Computed values

| Formula | Symmetry | System | Functional | Remark | Result | observed |
|---|---|---|---|---|---|---|
| InCdAg$_{2}$La | P4/mmm | - | r2SCAN | - | ΔE$_{f}$ -0.28 eV per atom | - |
| AlInN$_{2}$(100) [wurtzite (11-20)] on top of cubic cadmium sulfide (110) | - | - | r2SCAN+rVV10 | - | work of separation (WoS) 1.16 J/m2; shortest distance across the interface 2.21 Å; interface dipole -0.336 eV | - |
| MnTl$_{2}$Sb$_{2}$Se$_{6}$ | C2/m | - | r2SCAN+rVV10 | - | closest Mn–Se contact distance 2.60 Å; closest Sb–Se contact distance 2.81 Å; closest Tl–Se contact distance 3.16 Å | - |
| AlB2-type zirconium boride | - | - | HISS | - | V/N 10.1 Å³/atom | volume = 10.18 Å³/atom (diffraction) |
| UTl$_{2}$Se$_{2}$S$_{2}$ | Immm | - | HSE06 | - | calculated lowest direct bandgap 0.96 eV; calculated band gap with SOC 0.46 eV; calculated smallest direct gap including spin–orbit coupling (SOC) 0.75 eV | - |
| 2H epsilon-gallium monoselenide | - | - | r2SCAN+rVV10 and r2SCAN | signs depend on the cell's orientation | piezoelectric matrix element e$_{22}$ (stress-charge form) 0.15 C/m2 | - |
| VHf$_{2}$CN$_{2}$ | P3m1 | (11$\bar{2}$0) slab, 4.7 Å thick film | r2SCAN | - | work function φ 3.25 eV | - |
| C$_{12}$H$_{8}$Br$_{2}$CuN$_{2}$O$_{5}$ | P$\bar{1}$ | - | r2SCAN+rVV10 | - | effective mass of holes in the a direction 46 m_e | - |